Calculated properties

β-FeB in Pnma, No. 62 by vdW-DF3-opt2 => isotropic shear modulus 139 GPa, isotropic Young's modulus 362 GPa, isotropic Poisson's ratio 0.299, elastic constant C11 384 GPa, elastic constant C12 262 GPa, elastic constant C13 198 GPa; vs measured: Young's modulus = 343 GPa (298 K), Poisson's ratio = 0.15
AlB2-type CrB$_2$ by RPBE => isotropic shear modulus 180 GPa, isotropic Young's modulus 430 GPa, isotropic Poisson's ratio 0.194, elastic constant C11 574 GPa, elastic constant C12 120 GPa, elastic constant C13 90.7 GPa; vs measured: shear modulus = 175 GPa (single crystal, 300 K, rectangular parallelepiped resonance), Young's modulus = 540 GPa, Poisson's ratio = 0.206 (single crystal, 300 K, rectangular parallelepiped resonance), C11 = 583.7 GPa (single crystal, 300 K, rectangular parallelepiped resonance), C12 = 117.3 GPa (single crystal, 300 K, rectangular parallelepiped resonance), C13 = 119.7 GPa (single crystal, 300 K, rectangular parallelepiped resonance)
Ba$_4$Ru$_3$O$_{10}$ in Cmce, No. 64 by GGA-PBEsol => isotropic shear modulus 44.3 GPa, isotropic Young's modulus 117 GPa, isotropic Poisson's ratio 0.324, elastic constant C11 182 GPa, elastic constant C12 80.2 GPa, elastic constant C13 75.0 GPa
hexagonal close-packed Re by vdW-DF-cx => isotropic shear modulus 184 GPa, isotropic Young's modulus 478 GPa, isotropic Poisson's ratio 0.296, elastic constant C11 649 GPa, elastic constant C12 288 GPa, elastic constant C13 231 GPa; vs measured: shear modulus = 181 GPa (polycrystal, 298 K), Young's modulus = 460 GPa (hcp, 293 K, in tension), Poisson's ratio = 0.286 (hcp (A3)), C11 = 644.5 GPa (hexagonal, single crystal, 293 K, ultrasonic), C12 = 275.3 GPa (hexagonal, single crystal, 298 K), C13 = 207.8 GPa (hexagonal, single crystal, 298 K)